crystal  symmetry  method  result  experiment
BaSrSi4 (barium strontium silicide)  No. 62  DFT (r2SCAN)  shear modulus 16.5 GPa; modulus of elasticity 42.1 GPa; ν 0.28; ρ 3.31 g/cm3; hydrostatic bulk modulus 28.8 GPa; universal anisotropy index (5G_V/GR + KV/KR − 6) 2.8  -
intermetallic TiNi2In5  No. 139  DFT (r2SCAN)  shear modulus 44.6 GPa; modulus of elasticity 116 GPa; ν 0.30; ρ 8.50 g/cm3; hydrostatic bulk modulus 94.8 GPa; universal anisotropy index (5G_V/GR + KV/KR − 6) 0.03  -
B33 ZrAl  -  DFT (r2SCAN)  shear modulus 74.5 GPa; modulus of elasticity 184 GPa; ν 0.23; ρ 5.00 g/cm3; hydrostatic bulk modulus 114 GPa; universal anisotropy index (5G_V/GR + KV/KR − 6) 0.75  density = 5.02 g/cm³ (X-ray density, Guinier X-ray diffraction)
CuV5O12 (copper vanadium oxide)  No. 5  r2SCAN+U  shear modulus 32.9 GPa; modulus of elasticity 85.6 GPa; ν 0.30; ρ 3.56 g/cm3; hydrostatic bulk modulus 71.1 GPa; universal anisotropy index (5G_V/GR + KV/KR − 6) 0.24  -
Ba3ScTi2O9  P-3m1  DFT (r2SCAN)  shear modulus 88.5 GPa; modulus of elasticity 222 GPa; ν 0.25; ρ 5.76 g/cm3; hydrostatic bulk modulus 151 GPa; universal anisotropy index (5G_V/GR + KV/KR − 6) 0.02  -
Ti4CO  No. 109  DFT (r2SCAN)  shear modulus 107 GPa; modulus of elasticity 271 GPa; ν 0.27; ρ 4.82 g/cm3; hydrostatic bulk modulus 196 GPa; universal anisotropy index (5G_V/GR + KV/KR − 6) 1.5  -
Ni6IrCu  Fm-3m  DFT (r2SCAN)  shear modulus 101 GPa; modulus of elasticity 263 GPa  -
CsTi6Sb8 (cesium titanium antimonide)  No. 191  r2SCAN+rVV10  shear modulus 24 GPa; modulus of elasticity 60 GPa  -
UHfC2  R-3m  DFT (r2SCAN)  shear modulus 126 GPa; modulus of elasticity 300 GPa  -
YMnW2O8 (yttrium manganese tungsten oxide)  No. 1  r2SCAN+U  shear modulus 42.2 GPa; modulus of elasticity 111 GPa; ν 0.32; ρ 7.05 g/cm3; hydrostatic bulk modulus 88.0 GPa; universal anisotropy index (5G_V/GR + KV/KR − 6) 2.0  -
IrPTe  No. 61  DFT (r2SCAN)  shear modulus 101 GPa; modulus of elasticity 250 GPa; ν 0.24; ρ 10.2 g/cm3; hydrostatic bulk modulus 158 GPa; universal anisotropy index (5G_V/GR + KV/KR − 6) 0.25  -
PdAuGa  P-62m  DFT (r2SCAN)  shear modulus 38.8 GPa; modulus of elasticity 107 GPa; ν 0.38; ρ 13.1 g/cm3; hydrostatic bulk modulus 144 GPa; universal anisotropy index (5G_V/GR + KV/KR − 6) 2.8  -
Ag6TaF12 (silver tantalum fluoride)  No. 148  DFT (r2SCAN)  shear modulus 4.5 GPa; modulus of elasticity 13.2 GPa; ν 0.45; ρ 5.81 g/cm3; hydrostatic bulk modulus 44.0 GPa; universal anisotropy index (5G_V/GR + KV/KR − 6) 1.9  -
BaCO3  Pmmn  DFT (r2SCAN)  shear modulus 23.3 GPa; modulus of elasticity 62.6 GPa; ν 0.34; ρ 4.93 g/cm3; hydrostatic bulk modulus 62.6 GPa; universal anisotropy index (5G_V/GR + KV/KR − 6) 7.3  BaCO3 (Pnma): density = 4.3 g/cm³ (288 K), bulk modulus = 48 GPa (powder, high-pressure X-ray diffraction)
Ba8RhIn2  C2/m  DFT (r2SCAN)  shear modulus 4.8 GPa; modulus of elasticity 12.3 GPa; ν 0.30; ρ 4.22 g/cm3; hydrostatic bulk modulus 9.5 GPa; universal anisotropy index (5G_V/GR + KV/KR − 6) 2.3  -
C7H7NO3  No. 2  r2SCAN+rVV10  shear modulus 7.7 GPa; modulus of elasticity 20.2 GPa; ν 0.31; ρ 1.62 g/cm3; hydrostatic bulk modulus 15.1 GPa; universal anisotropy index (5G_V/GR + KV/KR − 6) 6.2  -